Calculated properties

Compound & Space group & System & measured & Method & Volume [Å^3/atom] \\
\hline
La$_4$CoBiSb (lanthanum cobalt bismuth antimonide) & Amm2 & +1.5% [100] uniaxial strain & - & hybrid DFT (HSE06) & 30.4 \\
V$_2$ZnN (vanadium zinc nitride) & R-3m & - & - & PET-OMat-S (machine-learned potential) & 11.9 \\
brannerite-type magnesium metavanadate & - & - & volume 11.28 Å³/atom (diffraction) & DFT (r2SCAN) & 11.2 \\
Mn-Pt-Ga compound Mn$_2$Pt$_5$Ga & Pbam & - & - & DFT (r2SCAN) & 14.8 \\